BaAl<sub>2</sub>Ge<sub>2</sub>O<sub>8</sub> in P2<sub>1</sub>/c by r2SCAN → volume 15.3 Å³ per atom; vs experimental value: BaAl2Ge2O8 (C2/c): volume = 15.11 Å³/atom (diffraction)
intermetallic ScHf<sub>5</sub>Zr<sub>2</sub> in Fmm2 by r2SCAN → volume 22.8 Å³ per atom
Al<sub>7</sub>P<sub>3</sub>Bi<sub>2</sub>Sb<sub>2</sub> in R3m by PBEsol → volume 25.9 Å³ per atom
CrGeAsO in Pmc2<sub>1</sub> by r2SCAN → volume 16.6 Å³ per atom